Calculated properties

* BiAgP$_{2}$Se$_{6}$ (R$\bar{3}$): r2SCAN+rVV10 phonon cutoff frequency 458 cm⁻¹, phonon band center 164 cm⁻¹, equivalent Debye temperature for the first phonon frequency moment 315 K, largest gap in the phonon spectrum 126 cm⁻¹, zero-point energy (ZPE) 30.6 meV/atom, specific heat capacity at constant volume c$_{V}$ (T = 298 K) 0.270 J/g·K
* SrAg3Ga2 (P6/mmm): r2SCAN meta-GGA E$_{form}$ -0.23 eV atom⁻¹
* Y$_{5}$BTe$_{2}$ (Pbam): r2SCAN+rVV10 spontaneous magnetization 0.052 T, DOS spin polarization at E$_{F}$ -5 %
* ordered Mg$_{0.25}$Zn$_{0.75}$O (P3m1), +2.25% strain along [0001], no Poisson relaxation: HSE06 hybrid DFT theoretical minimum direct band gap 2.828 eV [experiment: Mg0.25Zn0.75O (alloy, P63mc): band gap 3.83 eV (film, optical absorption)]
* HfMoGa intermetallic (Imma): r2SCAN meta-GGA V$_{zz}$(Hf) -7.88 ×10²¹ V/m², EFG asymmetry parameter η at the Hf site 0.00, Hf NQCC (absolute value) 642 MHz, Hf NQR frequency ν$_{NQR}$ (highest line) 138 MHz, V$_{zz}$(Mo) 3.54 ×10²¹ V/m², EFG asymmetry parameter η at the Mo site 0.44
* Ni$_{2}$Si (100)/In$_{2}$Se$_{3}$ (10$\bar{1}$0) junction: r2SCAN+rVV10 (remark: this method failed a lab check: work of separation) work of separation W$_{sep}$ 1.63 J m-2
* Cs$_{3}$Ta(O$_{2}$)$_{4}$ (cesium tetraperoxotantalate(V)) (I$\bar{4}$2m): at 1064 nm, r2SCAN carried to HSE06's gap by Miller's rule maximum second-order NLO coefficient d with the second harmonic co-polarized with the 1064 nm pump 0.88 pm/V, powder SHG coefficient at 1064 nm 0.64 pm/V, phase-matched figure of merit d_eff²/n³ at 1064 nm 0.00 pm²/V²
* Na2Be4(B2O5)(BO3)2 (P1): PBE0 theoretical electronic band gap 7.59 eV
* VCs$_{3}$O$_{3}$Se (P2$_{1}$/m): r2SCAN+rVV10 elastic constant C$_{11}$ 33.4 GPa, elastic constant C$_{12}$ 13.7 GPa, elastic constant C$_{13}$ 19.4 GPa, elastic constant C$_{22}$ 49.1 GPa, elastic constant C$_{23}$ 19.4 GPa, elastic constant C$_{33}$ 55.0 GPa
* InCuGeS$_{4}$ (I$\bar{4}$): r2SCAN meta-GGA (remark: signs depend on the cell's orientation) piezoelectric polarisation per unit strain, e$_{14}$ 0.12 C/m², piezoelectric polarisation per unit strain, e$_{15}$ 0.12 C/m², piezoelectric polarisation per unit strain, e$_{31}$ 0.14 C/m², piezoelectric polarisation per unit strain, e$_{36}$ 0.31 C/m²
* BiSb$_{3}$Se$_{6}$ (P2$_{1}$/m), antisite Se on the Bi sublattice: DD-RSH-CAM (remark: further charges may be stable) (-/+) level relative to the valence band maximum 0.03 eV, (-/+) level's depth below the conduction band minimum 0.73 eV
* sodium manganese fluoride (NaMnF$_{4}$) (P2$_{1}$/c): r2SCAN+U B/G ratio 2.13, longitudinal wave velocity 5.17 km/s, speed of sound (transverse waves) 2.78 km/s, Debye-averaged speed of sound 3.10 km/s, θ$_{Debye}$ 394 K, minimal lattice thermal conductivity (k$_{min}$) 1.1 W m-1 K-1
* ordered Cd$_{0.5}$Zn$_{0.5}$Se (Pmn2$_{1}$): r2SCAN+rVV10 E$_{form}$ -0.76 eV atom⁻¹
* In$_{2}$AgSbTe$_{2}$ (Cmc2$_{1}$), mobile holes (h⁺): r2SCAN + SOC (remark: The undoped crystal's own electrons and holes change the coefficient by 10 μV/K or more up to 10¹⁸ per cm³ at 300 K, up to 10¹⁹ at 600 K and up to 10²⁰ at 900 K, and the second set's often at heavier doping and lower temperature too. Those values, of which some even have their sign reversed, hang on the gap, and on giving electrons and holes the same relaxation time. r2SCAN usually makes a gap too narrow. HSE06 gives these bands a gap of 0.35 eV) Seebeck coefficient α for a doping density of 1e+18/cm³ at 600 K -73 μV/K, Seebeck coefficient α for a doping density of 1e+19/cm³ at 600 K 231 μV/K, Seebeck coefficient α for a doping density of 1e+20/cm³ at 600 K 177 μV/K, Seebeck coefficient α for a doping density of 1e+21/cm³ at 600 K 52 μV/K
* YRh4Bi (F-43m): r2SCAN meta-GGA CIELAB lightness 84, colour parameter a* 0.00, CIELAB b* 8, colour coordinate C* (CIELAB) 8
* Al$_{2}$In$_{3}$AsSb$_{4}$ (C2), (100) slab, film thickness 19.8 Å: mBEEF conduction band minimum below the vacuum level 4.08 eV
* C$_{5}$H$_{6}$Br$_{2}$N$_{2}$ (Cmce): r2SCAN+rVV10 ΔE(VB1–VB2) 0.00 eV
* barium aluminum oxide (BaAl$_{4}$O$_{7}$) (Pmn2$_{1}$), O self-interstitial: r2SCAN with HSE06 band edges (remark: further charges may be stable) (0/+) level relative to the valence band maximum 0.97 eV, (0/+) level's depth below the conduction band minimum 5.09 eV, (-/0) level relative to the valence band maximum 2.52 eV, (-/0) level's depth below the conduction band minimum 3.54 eV, (2-/-) level relative to the valence band maximum 2.71 eV, (2-/-) level's depth below the conduction band minimum 3.35 eV
* barium iridium germanide (BaIrGe$_{2}$) (Cmcm): r2SCAN meta-GGA unscreened Drude plasma frequency ħω_p 3.85 eV, lowest unscreened intraband plasma energy over electric-field directions 2.20 eV, lowest-energy plasmon 12.11 eV, localised surface plasmon Q factor (−ε$_{1}$/ε$_{2}$) for 633 nm light 0.14, solar absorptance of an opaque sample 46 %, T$_{vis}$ of a 10 nm film 36 %
* ordered Mg$_{0.5}$Zn$_{0.5}$Rh (P4/mmm): r2SCAN meta-GGA density of states at the Fermi level 0.48 per eV per atom
* calcium lanthanum gallium nitride (CaLa$_{2}$GaN) (P4/mmm): r2SCAN+rVV10 B$_{0}$ 68 GPa
* Ba8HfZr7O24 (Pm-3m): r2SCAN0 magnetic moment per atom 0.00 μB/atom
* chalcopyrite GaAs$_{0.5}$P$_{0.5}$: r2SCAN meta-GGA energy above hull (E$_{hull}$) 3 meV/atom, energy of cohesion 3.47 eV atom⁻¹, D$_{calc}$ 4.75 g/cc
* MnSeO$_{3}$ (manganese(II) selenite) (P2$_{1}$/c), calculated at 300 K: r2SCAN+U cubic force at classical thermal amplitudes (% of harmonic) 16, 4ph percentage of the scattering rate of heat-carrying modes 31, coherences' conductivity κ$_{C}$ as a percentage of total lattice thermal conductivity 49